DFT (r2SCAN) gives Mn2Pd6Sb (C2/m) a main component Vzz of the EFG tensor at Mn of -1.00 ×10²¹ V/m², an asymmetry parameter of the electric field gradient at Mn of 0.29, a magnitude of e²qQ/h at the Mn site of 7.94 MHz, a highest nuclear quadrupole resonance frequency of manganese of 2.34 MHz, a main component Vzz of the EFG tensor at Sb of -4.26 ×10²¹ V/m² and an asymmetry parameter of the electric field gradient at Sb of 0.87. hybrid DFT (HSE06) predicts that (HCl)2(Cl2) (Cm) has a calculated minimum direct band gap of 4.28 eV and a calculated fundamental gap including spin–orbit effects of 4.17 eV. r²SCAN with HSE06 band edges predicts that an Al-on-Ga antisite (Al_Ga) in chalcopyrite AlGaN₂ (in the growth that favours it most) has a formation energy with the Fermi level at midgap of -0.01 eV. r²SCAN+rVV10 predicts that PtSeTe on Mo0.25W0.75S2 has an interlayer binding energy per unit area of 15.94 meV Å⁻², a vertical distance between the layers of 3.617 Å and an interface dipole Δ of -0.089 eV. DFT-PBEsol predicts that cubic Al₂Ti₆O (Fm-3m) has an atomic volume of 14.7 Å^3/atom. r²SCAN+rVV10 with HSE06 band edges gives tetragonal ZrGeO₄(001) on top of orthorhombic AlInN₂(010) [wurtzite (10-10)] a valence band step from AlInN₂ to ZrGeO₄ of -2.35 eV and a conduction band step from AlInN₂ to ZrGeO₄ of 0.956 eV. r²SCAN+rVV10 gives triclinic C₂₂H₂₄O₂ (P-1) a me* (DOS) of 6.0 m_e, a Nc at 300 K of 3.7e+20 cm⁻³, a spacing of the two lowest CBs of 1.15 eV, a hole effective mass of 15 m_e, an effective hole mass for density of states calculations of 15 m_e and an effective density of states at the valence band edge at 300 K of 1.5e+21 cm⁻³. SevenNet-0 (machine-learned potential) predicts that trigonal RuCrW₂N₄ (P3m1) has a wavenumber of the lowest-lying optical phonon at the Brillouin zone centre (negative if imaginary) of -70.46 cm⁻¹. DFT (r2SCAN) predicts that cubic BiAuPd₂ (Fm-3m) has an average Bader charge of Pd of -0.17 e, an average Bader charge of Au of -0.30 e and an average Bader charge of Bi of 0.64 e. HSE06+SOC predicts that conduction electrons in hexagonal TiLa₃P₅ (P6₃/mcm) has a S (300 K, doping 1e+18 cm⁻³) of 6 uV/K, a S (300 K, doping 1e+19 cm⁻³) of 6 uV/K, a S (300 K, doping 1e+20 cm⁻³) of 7 uV/K and a S (300 K, doping 1e+21 cm⁻³) of 15 uV/K. DFT (r2SCAN) predicts that tetragonal Pd₂LaGeP (I4mm) has a ΔHf of -1.00 eV atom⁻¹. DFT (r2SCAN) gives the (112) surface of Cu4FeGe2S7 (C2) (remark: may be polar) a surface energy per unit area of 0.49 J/m^2. DFT (r2SCAN) predicts that cubic InNiCoMg (F-43m) has a ΔHf of -0.06 eV atom⁻¹. r²SCAN+rVV10 gives monoclinic potassium tetraiodoaurate (KAuI₄) (P2₁/c) a modulus of elasticity in shear of 5.5 GPa, an E-modulus of 14.7 GPa, a Poisson coefficient of 0.34, a calculated density of 5.34 g/cm^3, an incompressibility K of 14.6 GPa and an A^U of 1.1. r²SCAN+SOC predicts that conduction electrons in orthorhombic SnSr₂Te₃ (Immm) has a S (300 K, doping 1e+18 cm⁻³) of -493 uV/K, a S (300 K, doping 1e+19 cm⁻³) of -297 uV/K, a S (300 K, doping 1e+20 cm⁻³) of -112 uV/K and a S (300 K, doping 1e+21 cm⁻³) of -23 uV/K. When Ti2GaN (P63/mmc) is measured, the bulk modulus is 189 GPa (powder, synchrotron XRD in a diamond anvil cell to 50 GPa). DFT (r2SCAN) predicts that Ti2GaN (R-3m) has a bulk modulus of 168 GPa.